Computed values

trigonal Sr6PdAg in P-31c, #163 was studied in DFT (r2SCAN), where its strontium electric field gradient (Vzz) equals -5.10 ×10²¹ V/m², its ηQ(Sr) equals 0.26, its Sr quadrupolar coupling constant CQ (absolute value) equals 37.6 MHz, its highest nuclear quadrupole resonance frequency of strontium equals 6.24 MHz, its palladium electric field gradient (Vzz) equals 0.73 ×10²¹ V/m² and its ηQ(Pd) equals 0.00. orthorhombic CoPdGe2 in Pmc2_1, #26 was studied in DFT (r2SCAN), where its worst-axis ρ0λ equals 82.5 ×10⁻¹⁶ Ω m². Within r2SCAN+rVV10 with HSE06 band edges, a Se-site vacancy in trigonal ordered MoSe1.5S0.5 in P3m1, #156 (Wyckoff 1a (0, 0, 0.62), at the chemical potential limit that most favors the defect) (remark: further charges may be stable) is found to have a defect formation enthalpy with the Fermi energy at midgap of 1.78 eV. Within DFT (r2SCAN), tetragonal Li2Cu2O(SO4)2 in P4_2, #77 is found to have a VB1–VB2 splitting in the spin channel of the VBM of 0.00 eV. A N-site vacancy in orthorhombic Ca4PdN2 in Cmcm, #63 was studied in r2SCAN with HSE06 band edges (remark: further charges may be stable), where its E(2+/+) - E_VBM equals 0.32 eV and its E_CBM - E(2+/+) equals 0.44 eV. In2NpBr4Cl2 in C2/m was studied in r2SCAN+rVV10, where its energy above hull (E_hull) equals 118 meV/atom, its cohesive energy equals 3.48 eV atom⁻¹, its crystallographic density Dx equals 4.88 g/cc and its formation energy E_f calculated with spin–orbit coupling (SOC) equals -1.369 eV atom⁻¹. As measured, CuGeO3 (Pmma) has a highest zone-centre phonon of 880 cm⁻¹ (orthorhombic, powder, 300 K, FT-Raman spectroscopy). Within r2SCAN+rVV10, orthorhombic CuGeO3 (remark: without LO-TO splitting) is found to have a top zone-centre optical mode of 853 cm⁻¹. Within r2SCAN with spin–orbit coupling, HgCdOSe in Pca21 (remark: The undoped crystal's own electrons and holes change the coefficient by 10 μV/K or more up to 10²⁰ per cm³ at 300 K, up to 10²¹ at 600 K and up to 10²¹ at 900 K, and the second set's often at heavier doping and lower temperature too. Those values, of which some even have their sign reversed, hang on the overlap, and on giving electrons and holes the same relaxation time. r2SCAN can close a real gap. HSE06 gives these bands a gap of 0.16 eV) is found to have a Seebeck coefficient along c at zero doping and T = 300 K of -34 uV/K, a Seebeck coefficient along c at zero doping and T = 600 K of -40 uV/K and a Seebeck coefficient along c at zero doping and T = 900 K of -43 uV/K. A Mg atom occupying a Si lattice site in 4H-SiC in P6_3mc, #186 was studied in hybrid DFT (HSE06), where its E(+/0) - E_VBM equals 0.32 eV, its E_CBM - E(+/0) equals 2.82 eV, its E(0/-) - E_VBM equals 0.69 eV, its E_CBM - E(0/-) equals 2.45 eV, its E(-/2-) - E_VBM equals 1.15 eV and its E_CBM - E(-/2-) equals 1.99 eV. monoclinic Sc2AgGa2 in C2/m, #12 was studied in DFT (r2SCAN), where its interband imaginary permittivity ε″ at 3 eV equals 9.9 and its interband imaginary permittivity ε″ at 5 eV equals 11. NbO2 in I41/amd was studied in LDA (VWN), where its average DOS within approximately ±0.2 eV of the Fermi level equals 0.255 states/eV per atom. tetragonal Sc5Al2Sb in I4/mcm, #140 was studied in DFT (r2SCAN), where its interband imaginary permittivity ε″ at 0.5 eV equals 51, its interband imaginary permittivity ε″ at 0.75 eV equals 36, its interband imaginary permittivity ε″ at 1 eV equals 35, its interband imaginary permittivity ε″ at 1.25 eV equals 35, its interband imaginary permittivity ε″ at 1.5 eV equals 24 and its interband imaginary permittivity ε″ at 2 eV equals 14. Within DFT (r2SCAN), the (100) surface of Sn7GeO16 in Immm is found to have a surface formation energy of 1.2 J/m2. Within DFT-PBEsol, rhombohedral ordered GaAs0.875Sb0.125 in R3, #146 (at the lattice parameters of In8As7Sb) is found to have an average nearest-neighbour interatomic distance of 2.526 Å and an average of the 4 shortest interatomic distances from the Ga site of 2.665 Å. Within DFT (r2SCAN), orthorhombic YNbO3 in Pbcn, #60 is found to have a volume of 13 Å3/atom. Electrons in Sr4BiSbO in I4mm was studied in HSE06 with spin–orbit coupling, where its maximum PF/τ at room temperature equals 3.1 ×10¹⁰ W/(m K² s), its maximum PF/τ at 600 K equals 12 ×10¹⁰ W/(m K² s) and its maximum PF/τ at 900 K equals 25 ×10¹⁰ W/(m K² s).